DFT results

r2SCAN meta-GGA predicts that LaCo6Sn4 (P-6m2) has an atomic volume of 17.6 Å³ per atom.
r²SCAN+rVV10 gives monoclinic I3 K1 Li1 Na1 (#11) an atomic volume of 36.1 Å³ per atom.
SG4 predicts that rhombohedral As4 B4 In1 N1 (#160) has an atomic volume of 14.0 Å³ per atom.
HSE06 hybrid DFT predicts that monoclinic Hf1 La1 N2 O4 Sr1 Ta1 (#4) has an atomic volume of 13.4 Å³ per atom.
r2SCAN meta-GGA predicts that tetragonal K2 Nb1 O6 Ta1 (#99) has an atomic volume of 12.8 Å³ per atom.
r2SCAN meta-GGA gives rhombohedral Ca3 Ga2 Ni7 (#166) an atomic volume of 15.0 Å³ per atom.
r2SCAN meta-GGA gives tetragonal Al1 Pd6 Pt1 (#123) an atomic volume of 14.8 Å³ per atom.
r²SCAN+rVV10 gives tetragonal Bi4 Sc5 Te1 (#87) an atomic volume of 26.4 Å³ per atom.
r²SCAN+rVV10 gives Cs2WO4 (Pnma) an atomic volume of 22.6 Å³ per atom.
SevenNet-l3i5 (machine-learned potential) predicts that orthorhombic Co3 Cr2 Ir3 (#69) has an atomic volume of 12.4 Å³ per atom.
vdW-DF2 predicts that Li2ZnGe (F-43m) has an atomic volume of 16.1 Å³ per atom. In experiments on it, the volume is 14.28 Å³/atom (diffraction).
r2SCAN meta-GGA gives Ba3Al4O9 (R-3m) an atomic volume of 11.8 Å³ per atom.
r2SCAN meta-GGA predicts that tetragonal Ga3 Gd5 (#130) has an atomic volume of 26.4 Å³ per atom. In experiments on it, the volume is 26.46 Å³/atom (diffraction).
mBEEF predicts that orthorhombic Bi2 O2 S1 (#58) (at 8 GPa) has an atomic volume of 16.4 Å³ per atom.
r2SCAN meta-GGA predicts that tetragonal Au1 Ti3 Zn2 (#123) has an atomic volume of 15.9 Å³ per atom.
r2SCAN meta-GGA gives Mn12P5 (I4/m) an atomic volume of 12.3 Å³ per atom.
r2SCAN meta-GGA gives orthorhombic Ba2 Eu2 O8 Pt1 Zn1 (#62) an atomic volume of 14.3 Å³ per atom. When it is measured, the volume is 14.32 Å³/atom (diffraction).
r2SCAN meta-GGA gives orthorhombic Ir1 Ti1 (#63) an atomic volume of 15.3 Å³ per atom. As measured, Ir1 Ti1 (P4/mmm) has a volume of 14.74 Å³/atom (diffraction).
r²SCAN+U+rVV10 gives monoclinic I12 Li1 Mn5 (#12) an atomic volume of 33.5 Å³ per atom.
r2SCAN meta-GGA gives cubic ordered Cu2In0.5Ga0.5 (#216) an atomic volume of 13.8 Å³ per atom.
vdW-DF2 gives tetragonal Ag2 Cs1 Rb1 S2 (#99) an atomic volume of 30.0 Å³ per atom.
r2SCAN meta-GGA gives orthorhombic As2 Cd1 Sn1 (#40) (-0.75% biaxial strain in the (001) plane) an atomic volume of 28.4 Å³ per atom.
DFT (PBEsol) gives rhombohedral Cs1 Sb1 Zn1 (#160) an atomic volume of 36.7 Å³ per atom.
r2SCAN meta-GGA predicts that tetragonal La3 Mg1 N3 (#123) has an atomic volume of 19.3 Å³ per atom.
r²SCAN+rVV10 predicts that C10H8N2O2 (C2/c) has an atomic volume of 8.8 Å³ per atom. Experiment gives C10H8N2O2 (C2/c) a volume of 9.30 Å³/atom (294 K, diffraction).
r2SCAN meta-GGA gives monoclinic Ge2 Pb1 Te3 (#8) (-2% biaxial strain in the (001) plane) an atomic volume of 32.0 Å³ per atom.
r2SCAN meta-GGA gives hexagonal As2 Ca1 Ni2 Zr1 (#194) an atomic volume of 17.5 Å³ per atom.
MACE-MPA-0 (machine-learned potential) gives ZnTe (P6422) (-1% biaxial strain in the (10-10) plane) an atomic volume of 26.3 Å³ per atom. Experimentally, unstrained ZnTe (F-43m) has a volume of 28.22 Å³/atom (diffraction).
CHGNet 0.3.0+D3(BJ) (machine-learned potential) predicts that rhombohedral As1 I1 Sr2 (#166) has an atomic volume of 33.9 Å³ per atom.
r²SCAN+rVV10 predicts that Fr2NaAcBr6 (Fm-3m) has an atomic volume of 39.6 Å³ per atom.
r2SCAN meta-GGA gives orthorhombic Al2 Ir1 Ti1 (#65) an atomic volume of 14.9 Å³ per atom.
DFT (PBEsol) gives orthorhombic Ge1 O8 Si2 Sn1 (#65) an atomic volume of 9.3 Å³ per atom.